First-principles data

r2SCAN + spin-orbit coupling gives valence-band holes in ScTiSbO₆ (P3̄1c) a thermopower at 600 K for a doping level of 1e+18 cm⁻³ of 845 μV/K, a thermopower at 600 K for a doping level of 1e+19 cm⁻³ of 647 μV/K, a thermopower at 600 K for a doping level of 1e+20 cm⁻³ of 449 μV/K and a thermopower at 600 K for a doping level of 1e+21 cm⁻³ of 253 μV/K. DFT-r2SCAN gives Ca2CuNSe (P4/mmm) an effective longitudinal optical phonon frequency of 38 meV. r2SCAN+rVV10 gives 1T-PtSe2 (P-3m1) a threshold photon energy ħω_ib for interband absorption of 0.42 eV, a solar absorptance αs (opaque) of 48 %, a light transmittance τv of a 10 nm layer of 23 %, a width of the hyperbolic frequency range of 0.00 eV and an average interband ε₂ between 800 and 2500 nm of 16. r2SCAN+rVV10 predicts that NaCuHgSnSSe₃ (P1) (remark: doubtful: it includes the strain energy of another functional's geometry) has a formation energy per atom of -0.53 eV/atom. PBEsol+D3(BJ) predicts that AgZn₂InS₄ (I4̄2m) has an average volume per atom of 21.2 Å^3/atom. r2SCAN+U gives Cu₂Mn₃O₈ (C2/m) (at 600 K) a lattice thermal conductivity along the a axis within a single 100 nm grain of 3.1 W/(m·K), a b-axis κph within one 100 nm crystallite of 6.1 W/(m·K) and a grain-interior phonon thermal conductivity parallel to c at 100 nm grain size of 5.3 W/(m·K). DFT-r2SCAN gives the 193Ir Mössbauer spectrum of ThIr2Ge2 (P4/nmm) an average Mössbauer isomer shift (IS) referenced to iridium metal of 0.07 mm/s. DFT-r2SCAN predicts that Ni₄RuGa₅ (P4/mmm) has a L* value of 74, an a* of -1, a CIELAB b* (+ yellow, − blue) of 10 and a chroma C* of 10. DFT-r2SCAN predicts that InAl₄BP₆ (P3m1) has a density of 2.909 g/cc, an average distance from each atom to its closest neighbor of 2.290 Å, a cell length a of 3.827 Å, a c of 18.88 Å and a mean first-shell distance at the P site of 2.337 Å. Measurements on ReB2 (P63/mmc) find a C33 of 1023 GPa (hexagonal ReB2 type, 295 K, resonant ultrasound spectroscopy), a C44 of 269 GPa (hexagonal ReB2 type, 295 K, resonant ultrasound spectroscopy) and a C66 of 241 GPa (hexagonal ReB2 type, 295 K, resonant ultrasound spectroscopy). BEEF-vdW gives hexagonal rhenium diboride (P6₃/mmc) a C33 of 1008 GPa, a C44 of 260 GPa and a C66 of 241 GPa. MACE-MPA-0 (machine-learned potential) predicts that ZrAgPdAu (Pmmm) has a lowest ω_opt(Γ) (< 0 if imaginary) of -64.82 cm-1. r2SCAN+U predicts that KNiAl₂(PO₄)₃·2H₂O (C2/c) (at 300 K) has a κL at 100 nm grain size of 1.8 W/(m·K) and a CV per unit volume of 2.25 MJ/(m³ K). DFT-r2SCAN predicts that Ba₈ZnIn₂ (C2/m) has a stiffness coefficient c46 of 0.7 GPa. When unstrained ZrMo2O8 (monoclinic, C2/c) is measured, the density is 4.771 g/cm³ (powder, X-ray density, X-ray diffraction). r2SCAN+D3(BJ) gives zirconium molybdate (C2/m) (+1.6% uniaxial strain along [001]) a cell length a of 9.787 Å, a length of lattice vector b of 6.002 Å, a c of 5.532 Å, a density of 4.214 g/cc, an average distance from each atom to its closest neighbor of 1.790 Å and a shortest O–X distance (X in the first shell) of 1.717 Å. r2SCAN+rVV10 with HSE06 band edges gives Se on P's site in SrCaP2 (P-62m) (site 4h at 1/3 2/3 0.31, in the growth that favours it most) a ΔEf(q = +1) with the Fermi energy at the VBM of 1.45 eV, a ΔEf(q = 0) with the Fermi energy at the VBM of 1.55 eV and a ΔEf(q = -1) with the Fermi energy at the VBM of 2.01 eV. Experiment gives CuNbO3 (C2/m) a band gap of 2.0 eV (monoclinic). DFT-HSE06 gives CuNbO3 (C2/m) a calculated band gap of 2.37 eV. DFT-r2SCAN gives TmMo₂O₇F (P2/c) a formation energy per atom of -2.74 eV/atom. r2SCAN+rVV10 gives Cd3MnS4 (P-43m) an energy above hull (E_hull) of 13 meV per atom, an E_coh per atom of 3.32 eV/atom and a density of 4.48 g/cc. DFT-PBEsol predicts that Cu₂HgGeSe₃Te (Cm) (+3.6% uniaxial strain along [010], other dimensions held) has a near-Fermi-level density of states (DOS, window half-width ≈ 0.2 eV) of 0.097 states/eV per atom, an E_strain of 8.845 meV per atom and a uniaxial stress (+ tensile, − compressive) of 3.241 GPa. DFT-r2SCAN gives ZrAgInGa (Pmmm) an unscreened Drude plasma energy of 4.82 eV, a minimum Drude plasma frequency over polarization directions of 3.98 eV, a ħω of the lowest plasmon of 13.33 eV, a solar absorptance αs (opaque) of 45 %, a light transmittance τv of a 10 nm layer of 19 % and a width of the hyperbolic frequency range of 0.00 eV. DFT (LDA) predicts that In5GeS4 (I4/m) (on the lattice of Sc5GeS4) has a near-Fermi-level density of states (DOS, window half-width ≈ 0.2 eV) of 0.239 states/eV per atom. DFT-r2SCAN gives BaPdSi₃ (I4mm) a critical temperature for superconductivity with Coulomb parameter μ* = 0.10 of 4.6 K and a critical temperature for superconductivity with Coulomb parameter μ* = 0.16 of 1.9 K. DFT-r2SCAN predicts that Zr₆Co₂Zn (Immm) has an average volume per atom of 19.5 Å^3/atom. Stillinger-Weber (force field) gives Hg₂Zn₃S₂Te₃ (R3m) (-0.5% biaxial strain in the (10-10) plane) a lowest ω_opt(Γ) (< 0 if imaginary) of 29.53 cm-1. DFT-r2SCAN predicts that RhPd₂Zn₅ (I4/mmm) has a λ at the reflectance dip of 430 nm and a R_min at the reflectivity dip of 39 %. DFT-r2SCAN gives SrY₂MnN₄ (Cmcm) a stiffness coefficient c11 of 256 GPa, a stiffness coefficient c12 of 64.7 GPa, a stiffness coefficient c13 of 71.5 GPa, a stiffness coefficient c22 of 239 GPa, a stiffness coefficient c23 of 75.5 GPa and a stiffness coefficient c33 of 268 GPa. r2SCAN+U predicts that La₅W₂O₁₂ (C2/m) has an average volume per atom of 15.4 Å^3/atom. DFT-HSE06 gives C₈H₅BrO₃ (P2₁/c) a calculated band gap of 3.10 eV. DFT-HSE06 gives La₇Al₅Ti₃O₂₄ (R3) a calculated band gap of 4.81 eV. r2SCAN with HSE06 band edges gives substitutional N on the O site in Bi₃SbO₇ (P1̄) (site 2i at 0.09 0.93 0.27) a PL band width W(300 K) for electron capture by the 0 state of 0.51 eV. DFT-r2SCAN predicts that Zn3In2O6 (R3m) (remark: signs depend on the cell's orientation) has a linear electrooptic coefficient r33 (electronic only) of 2.47 pm/V, a linear electrooptic coefficient r13 (electronic only) of -0.62 pm/V, a linear electrooptic coefficient r51 (electronic only) of -0.64 pm/V and a linear electrooptic coefficient r22 (electronic only) of 0.41 pm/V. DFT-r2SCAN gives Hf₃SnO₈ (I4̄2m) (+3.6% biaxial strain in the (001) plane, other dimensions held) a calculated minimum direct band gap of 3.871 eV.